Simulation summary

* AlB2-type NbB2 [P6/mmm]: PBEsol Debye temperature derived from elastic moduli 891.6 K; vs experiment: Debye temperature 846 K (polycrystal, calorimetric, low-temperature specific heat)